Calculated properties

With a learned potential, harmonic, on a structure that the potential relaxed and DFT didn't, we obtain for Ta3Re2B2 (space group No. 65) an ω_upper/ω_lower of the lowest phonon gap (MLIP, 1 if none) of 2.19, a zero-point energy from a machine-learned potential of 53.2 meV per atom and a vibrational contribution to the entropy at T = 298 K (ML potential) of 173.6 J/(mol K).
With r2SCAN, we obtain for Nb6RhAl (space group No. 200) an E_above_hull of 12 meV per atom, a cohesive energy of 6.24 eV/atom, a total density of states (TDOS) at E_F of 0.95 per eV per atom, a γ_bare of 17.92 mJ/(mol K²) and a density of 8.30 g/cc.
With r2SCAN, we obtain for U2Pt2Sn (space group No. 136) an E_above_hull of 0.0 meV per atom, a cohesive energy of 5.94 eV/atom, a total density of states (TDOS) at E_F of 0.77 per eV per atom, a γ_bare of 9.10 mJ/(mol K²), a density of 14.5 g/cc and a ΔH_f (incl. SOC) of -0.829 eV/atom. Measurements on it find a Sommerfeld coefficient of 327 mJ/(mol K²) (by heat capacity).
With PBEsol+DMFT, we obtain for Ta2ZrV2N5 (space group No. 156) (in the Ta2NbV2N5 lattice) a γ_el of 5.86 mJ/(mol K²).
Calculations on CO2 (carbon dioxide) (space group No. 136) with r²SCAN+rVV10 yield a phonon contribution to the entropy (T = 50 K) of 11.7 J/(mol K), a phonon contribution to the entropy (T = 100 K) of 30.9 J/(mol K), a phonon contribution to the entropy (T = 200 K) of 57.6 J/(mol K), a phonon contribution to the entropy (T = 298 K) of 75.9 J/(mol K), a phonon contribution to the entropy (T = 600 K) of 114.0 J/(mol K) and a phonon contribution to the entropy (T = 1000 K) of 146.1 J/(mol K).
With r2SCAN, we obtain for brownmillerite-type Sr2In2O5 a phonon contribution to the entropy (T = 50 K) of 20.7 J/(mol K), a phonon contribution to the entropy (T = 100 K) of 69.3 J/(mol K), a phonon contribution to the entropy (T = 200 K) of 161.1 J/(mol K), a phonon contribution to the entropy (T = 298 K) of 231.3 J/(mol K), a phonon contribution to the entropy (T = 600 K) of 373.5 J/(mol K) and a phonon contribution to the entropy (T = 1000 K) of 485.1 J/(mol K).
Calculations on WNi2 (space group No. 71) with r2SCAN yield an E_above_hull of 24 meV per atom, a cohesive energy of 5.79 eV/atom, a total density of states (TDOS) at E_F of 0.58 per eV per atom, a γ_bare of 4.11 mJ/(mol K²), a density of 13.77 g/cc and a ΔH_f (incl. SOC) of -0.025 eV/atom.
Calculations on Ac4Mg3Cd (space group P4/mmm) with r2SCAN yield an E_above_hull of 6 meV per atom, a cohesive energy of 2.70 eV/atom, a total density of states (TDOS) at E_F of 1.00 per eV per atom, a γ_bare of 18.88 mJ/(mol K²), a density of 6.50 g/cc and a ΔH_f (incl. SOC) of -0.161 eV/atom.